crystal  symmetry  system  observed  method  remark  result
Pd4Pt2Ag  R-3m  -  -  DFT-r2SCAN  -  interband contribution to ε2 at 3 eV 10; interband contribution to ε2 at 5 eV 4.5
Ca2IrCuC  P4/mmm  -  -  DFT-PBEsol  -  lowest optical-branch frequency at the BZ center (negative for an imaginary mode) -26.80 cm-1
Imm2 SrSi6N8(100) on P63mc AlN(10-10)  -  -  -  r2SCAN+rVV10  -  separation work 3.27 J/m^2; shortest interfacial contact distance 1.78 Å; interface dipole 1.84 eV
RbOs2O8  P-1  -  -  r2SCAN+rVV10  -  magnitude of the spin contribution to the osmium magnetic moment in the presence of SOC 0.15 μ_B; net spin moment with SOC 0.97 μB per formula unit
YSbF8  P2_1/m  (101) surface plane, terminated by 2 F, with 2 F and F beneath  -  DFT-r2SCAN  -  Δz of surface F (positive away from the slab center) 0.04 Å
GaPS2Se2  C2  -  -  DFT (LDA)  -  effective mass of electrons 0.59 m_0
K2Y2HfSe6  C2/m  -  -  r2SCAN+rVV10 shifted to the HSE06 gap  -  computed absorption onset relative to the band gap 0.85 eV; direct-transition absorption onset at α = 10 × 10⁴ cm⁻¹ 3.32 eV; coefficient of direct absorption for 589 nm light 0.00 per μm; ideal solar cell efficiency for a 0.5 μm thick absorber with direct absorption only 2.1 %
InxSc1−xN (x = 0.633)  P6_3mc  random alloy  -  DFT-r2SCAN  -  alloy formation energy relative to the end members 67.4 meV atom⁻¹; regular solution parameter Ω 0.581 eV per shared site; calculated density 5.67 g/cc; (V − V_Vegard)/V_Vegard 1.8 %
SiBr2F10  P21/c  -  -  r2SCAN+rVV10  -  ΔEf -1.9 eV per atom
CaSbS2I  C2/m  -  -  r2SCAN+rVV10 shifted to the HSE06 gap  -  computed absorption onset relative to the band gap 0.05 eV; direct-transition absorption onset at α = 10 × 10⁴ cm⁻¹ 3.01 eV; coefficient of direct absorption for 589 nm light 2.5 per μm; ideal solar cell efficiency for a 0.5 μm thick absorber with direct absorption only 22.1 %
TiMoRu2  P4/mmm  under biaxial strain of +1.6% in the (100) plane  -  TPSS  -  computed bandgap energy 0.0 eV
SrV6O11  P2_1/m  -  -  r2SCAN+U  -  second-order elastic constant C46 0.1 GPa
Y3Si6N11  P4bm  electrons  -  r2SCAN with spin–orbit coupling  -  Seebeck coefficient S at T = 900 K and doping concentration 1e+18 cm⁻³ -758 μV/K; Seebeck coefficient S at T = 900 K and doping concentration 1e+19 cm⁻³ -559 μV/K; Seebeck coefficient S at T = 900 K and doping concentration 1e+20 cm⁻³ -361 μV/K; Seebeck coefficient S at T = 900 K and doping concentration 1e+21 cm⁻³ -162 μV/K
Y2Ga3Al3  Pmmm  -  -  DFT-r2SCAN  -  interband contribution to ε2 at 3 eV 16; interband contribution to ε2 at 5 eV 7.2
ordered CaSnTe1.5Se0.5  P2_1/m  -  -  r2SCAN+rVV10  -  net magnetization 0.0 μ_B/atom
lanthanum aluminum germanide  I4_1md  -  -  DFT-r2SCAN  -  minimum Al–Ge interatomic distance 2.46 Å; minimum La–Ge interatomic distance 3.29 Å
LiGdAuIn  F-43m  -  -  DFT-r2SCAN  -  magnitude of the spin contribution to the gadolinium magnetic moment in the presence of SOC 7.10 μ_B
La10Ge3Sb3  P-62m  -  -  DFT-r2SCAN  -  normalized volume derivative of the magnetic moment, (V/M)(dM/dV) 1.55; K 52.9 GPa
Mn3Ti3Te2O16  Cm  -  -  DFT-HSE06  -  computed bandgap energy 1.7 eV
NbMo5  Cmmm  -  -  DFT (LDA)  -  DOS near EF (about ±0.2 eV) 0.545 states/eV per atom
ordered In0.6Ga0.4N  R3m  -  -  DFT-PBEsol  without LO-TO splitting  ω_max(Γ) 682 cm-1
Ru2Ni2Co  Immm  -  -  PET-OMat-S (machine-learned potential)  -  ΔEf 0.1 eV per atom
SrPd2Si2  I4/mmm  -  -  DFT-r2SCAN  -  root-mean-square displacement of Sr along one axis at 0 K 0.040 Å; root-mean-square displacement of Pd along one axis at 0 K 0.041 Å; root-mean-square displacement of Si along one axis at 0 K 0.052 Å
CaWO4  I41/a  N on O's site  -  r2SCAN with HSE06 band edges  -  zero-phonon line for electron capture in charge state 0 3.40 eV; reorganisation energy λ for electron capture by a centre of charge 0 0.99 eV; avg. phonon energy (e⁻ capture at q = 0) 68 meV; lower bound on the HR factor for electron capture at charge 0 14.7; emission peak energy for radiative electron capture in charge state 0 2.41 eV
TaRh3Ge3  Pmc21  no spin  -  DFT-r2SCAN  -  calculated density 10.86 g/cc; E_coh per atom 5.58 eV per atom; DOS at EF 0.485 per eV per atom
Cu2ScInO4  P-3m1  Sc vacancy  -  DFT-HSE06  -  E(-2/-3) - E_VBM 1.00 eV; E_CBM - E(-2/-3) 1.11 eV
BaSrCu2As4  Amm2  -  -  DFT-r2SCAN  -  Ba 5d partial density of states at the Fermi level per eV per Ba atom 0.13; Sr 4d partial density of states at the Fermi level per eV per Sr atom 0.12; Cu 3d partial density of states at the Fermi level per eV per Cu atom 0.14; As 4s partial density of states at the Fermi level per eV per As atom 0.031; As 4p partial density of states at the Fermi level per eV per As atom 0.36
Ga2Te5  I4/m  -  Ga2Te5 (I4/m): smallest direct gap = 1.36 eV (film, optical absorption corrected for scattering)  DD-PBE0  -  computed Eg (direct) 1.443 eV
SbOF3  P42/mnm  -  -  r2SCAN+rVV10  -  distance to the convex hull 52 meV atom⁻¹; E_coh per atom 3.79 eV per atom; calculated density 4.97 g/cc; spin-orbit-corrected formation energy per atom -2.118 eV per atom
BaLaMnSe3  Cmcm  -  -  r2SCAN+rVV10  elastically unstable  calculated density 5.55 g/cc
silver(III) oxide  Fdd2  uniaxial [001] strain of -1.5%  -  DFT-r2SCAN  -  lowest optical-branch frequency at the BZ center (negative for an imaginary mode) 107.4 cm-1
LaIn2BiTe4  P2/m  under biaxial strain of +1.2% in the (001) plane  -  DFT-HSE06  -  computed bandgap energy 0.0 eV